{"compound": "HLa2NTe", "space_group": "I-4m2, No. 119", "method": "DFT-r2SCAN", "V/N [A^3/atom]": 22}
{"compound": "C8H6Te2", "space_group": "P21/c", "method": "r²SCAN+D3(BJ)-ATM", "V/N [A^3/atom]": 14}
{"compound": "La2MgTiO6 (lanthanum magnesium titanate)", "space_group": "C2/m, No. 12", "method": "DFT-r2SCAN", "V/N [A^3/atom]": 12, "expt.": "La2MgTiO6 (P21/c): volume 12.10 Å³/atom (diffraction)"}
{"compound": "CaScTaNbO3N3", "space_group": "R3", "method": "DFT-HSE06", "V/N [A^3/atom]": 12}
{"compound": "ordered Hg0.75Zn0.25Te", "space_group": "Amm2, No. 38", "method": "MACE-MPA-0+D3(BJ) (machine-learned potential)", "V/N [A^3/atom]": 34}
{"compound": "Al4As4SeZn", "space_group": "R3m, No. 160", "method": "DFT-r2SCAN", "V/N [A^3/atom]": 23}
{"compound": "CdMg4ZnZr4", "space_group": "Cmmm, No. 65", "method": "DFT-HSE06", "V/N [A^3/atom]": 21}
{"compound": "B2InO6Y", "space_group": "R-3, No. 148", "method": "DFT-r2SCAN", "V/N [A^3/atom]": 11}